Crystal  Symmetry  Case  Theory  Result  expt.
CoTl₂GeO₆  R3  In dopant on a Ge site (In(Ge)), 1 in 4  r2SCAN meta-GGA  cell length a 5.427 Å; c 13.75 Å; average distance from the dopant site to its 6 nearest neighbors 2.149 Å; volume change per atom 2.804 %  -
orthorhombic NaBF₄  -  -  PBE0  cell length a 6.886 Å; unit-cell edge length b 6.256 Å; c 6.862 Å  a = 6.842, b = 6.272, c = 6.795 Å (293 K, synchrotron powder XRD, on the paper's own axes)
AgC₄N₃  Cm  -  r2SCAN+D3(BJ)  cell length a 11.45 Å; unit-cell edge length b 7.851 Å; c 6.380 Å  -
TiNb₂V  F-43m  -  r2SCAN meta-GGA  cell length a 6.427 Å; ρ_calc 7.120 g/cc; mean distance to the closest neighbouring atom 2.783 Å  -
spinel Yb₂MnS₄  -  -  DFT (PBEsol)  cell length a 10.72 Å  a = 10.949 Å (spinel)
MoAg  Pmma  -  r2SCAN meta-GGA  cell length a 4.605 Å; unit-cell edge length b 2.688 Å; c 5.251 Å; ρ_calc 10.41 g/cc; mean distance to the closest neighbouring atom 2.677 Å; min. NN distance for Mo 2.667 Å  -
ZrTiPd  I4mm  -  r2SCAN meta-GGA  cell length a 3.197 Å; c 10.58 Å  -
RuPt  P4/mmm  -  r2SCAN meta-GGA  cell length a 2.712 Å; c 3.903 Å; ρ_calc 17.14 g/cc; mean distance to the closest neighbouring atom 2.712 Å  -
α-GeSe  Pnma  -  DFT-LDA  cell length a 10.594 Å; unit-cell edge length b 3.823 Å; c 4.222 Å  a = 10.818, b = 3.833, c = 4.388 Å (powder XRD, on the paper's own axes)
chalcopyrite LiInTe₂  -  -  r2SCAN0  cell length a 6.472 Å; c 12.564 Å  a = 6.398, c = 12.46 Å (chalcopyrite)
ScIn2AlN4  R3m  Zn substituting for Al, 1 in 4  r2SCAN meta-GGA  cell length a 3.183 Å; c 30.98 Å; average distance from the dopant site to its 6 nearest neighbors 2.231 Å; volume change per atom 0.956 %  -
C2H12Ga2N2  P21/c  -  HSE06+D3  cell length a 4.967 Å; unit-cell edge length b 7.208 Å; c 10.84 Å; ρ_calc 1.943 g/cc; mean distance to the closest neighbouring atom 1.228 Å; interaxial angle β in the conventional cell 116.2 deg  -
KInSe  Cmcm  -  r2SCAN meta-GGA  cell length a 4.041 Å; unit-cell edge length b 17.83 Å; c 5.253 Å; ρ_calc 4.087 g/cc; mean distance to the closest neighbouring atom 2.951 Å; min. internuclear distance 2.752 Å  -
ZrAg₅  P4/mmm  -  r2SCAN meta-GGA  cell length a 2.985 Å; c 12.19 Å  -
Ta₃NbRh₄In₂  Amm2  +0.8% biaxial strain in the (010) plane  r2SCAN meta-GGA  cell length a 4.489 Å; unit-cell edge length b 4.421 Å; c 17.18 Å; ρ_calc 12.44 g/cc; mean distance to the closest neighbouring atom 2.707 Å; smallest first-neighbour distance of niobium 2.671 Å  -
LiF  Fm-3m  -  RPBE  cell length a 4.158 Å  a = 4.02 Å
LiSrAlF₆  P-31c  -  BEEF-vdW  cell length a 5.194 Å; c 10.390 Å  a = 5.084, c = 10.21 Å (LiCaAlF6 type)
NbTa3C2  C2/m  +3% biaxial strain in the (001) plane  r2SCAN meta-GGA  cell length a 10.20 Å; unit-cell edge length b 6.427 Å; c 7.289 Å; ρ_calc 12.62 g/cc; mean distance to the closest neighbouring atom 2.182 Å; smallest first-neighbour distance of niobium 2.185 Å  -
AgHg₂AlTe₄  I-42m  at 3 GPa  HSE06 hybrid DFT  cell length a 6.351 Å; c 12.33 Å; ρ_calc 6.987 g/cc; mean distance to the closest neighbouring atom 2.659 Å; smallest first-neighbour distance of mercury 2.782 Å; distance from Hg to its farthest first-shell neighbor 2.782 Å  -
BaHfRhP₂  F222  -  r2SCAN meta-GGA  cell length a 5.711 Å; unit-cell edge length b 5.712 Å; c 13.57 Å; ρ_calc 7.214 g/cc; mean distance to the closest neighbouring atom 2.704 Å; average distance from Hf to its 4 nearest neighbors 2.526 Å  -
CaMg₃Zn₈  Cm  -  r2SCAN meta-GGA  cell length a 9.053 Å; unit-cell edge length b 5.223 Å; c 9.115 Å  -
RbCu2VS4  Ama2  -  HSEsol  cell length a 7.361 Å; unit-cell edge length b 18.174 Å; c 5.364 Å  a = 7.382, b = 18.187, c = 5.413 Å (293 K, diffraction, on the paper's own axes)
La₂PtSi₂Ge  Pmm2  -  r2SCAN meta-GGA  cell length a 4.377 Å; unit-cell edge length b 4.264 Å; c 7.219 Å; ρ_calc 7.415 g/cc; mean distance to the closest neighbouring atom 2.674 Å; average distance from Ge to its 3 nearest neighbors 2.480 Å  -
SnWMoS₆  Cm  -  HSE06+D3  cell length a 16.03 Å; unit-cell edge length b 3.267 Å; c 7.235 Å; ρ_calc 5.531 g/cc; mean distance to the closest neighbouring atom 2.416 Å; interaxial angle β in the conventional cell 110.6 deg  -
β-PdCu  -  Mo dopant on a Cu site (Mo(Cu)), 1 in 16  r2SCAN meta-GGA  cell length a 2.989 Å; average distance from the dopant site to its 8 nearest neighbors 2.590 Å; volume change per atom 0.892 %  -
W₂S₃Se  R3m  -3.6% biaxial strain in the (0001) plane  r2SCAN+D3(BJ)  cell length a 3.085 Å; c 76.84 Å; ρ_calc 8.538 g/cc; mean distance to the closest neighbouring atom 2.404 Å; smallest first-neighbour distance of selenium 2.499 Å; distance from Se to its farthest first-shell neighbor 2.500 Å  -
Zr₆PdIn  I4/mmm  -  r2SCAN meta-GGA  cell length a 4.479 Å; c 17.40 Å; ρ_calc 7.314 g/cc; mean distance to the closest neighbouring atom 3.083 Å; min. internuclear distance 3.055 Å  -
GeSb₂Te₄  R-3m  +3% biaxial strain in the (0001) plane  r2SCAN meta-GGA  cell length a 4.423 Å; c 37.69 Å; ρ_calc 6.449 g/cc; mean distance to the closest neighbouring atom 3.033 Å; smallest first-neighbour distance of antimony 3.066 Å; distance from Sb to its farthest first-shell neighbor 3.153 Å  unstrained GeSb2Te4 (R-3m): a = 4.25, c = 41 Å (selected-area electron diffraction); unstrained GeSb2Te4 (stable, layered, R-3m): density 6.467 g/cm³ (calculated from lattice parameters)
Ta₂Nb₄CN₂  C2  -  r2SCAN meta-GGA  cell length a 5.335 Å; unit-cell edge length b 9.244 Å; c 4.947 Å; ρ_calc 10.53 g/cc; mean distance to the closest neighbouring atom 2.163 Å; interaxial angle β in the conventional cell 90.26 deg  -
Ta₃Mn₃Ir₃Al₂Tl  Imm2  -  r2SCAN meta-GGA  cell length a 4.351 Å; unit-cell edge length b 13.06 Å; c 6.187 Å; ρ_calc 14.58 g/cc; mean distance to the closest neighbouring atom 2.609 Å; smallest first-neighbour distance of aluminum 2.614 Å  -
PdO₂F₅  P1  +1.2% uniaxial strain along [001]  r2SCAN+D3(BJ)  cell length a 3.974 Å; unit-cell edge length b 4.754 Å; c 6.255 Å; ρ_calc 3.948 g/cc; mean distance to the closest neighbouring atom 1.730 Å; smallest first-neighbour distance of fluorine 1.899 Å  -
Ba₂MgAl₂As₄  P-1  Na dopant on a Mg site (Na(Mg)), 1 in 4  r2SCAN meta-GGA  cell length a 4.112 Å; unit-cell edge length b 7.534 Å; c 8.238 Å; average distance from the dopant site to its 4 nearest neighbors 2.912 Å; volume change per atom 0.763 %  -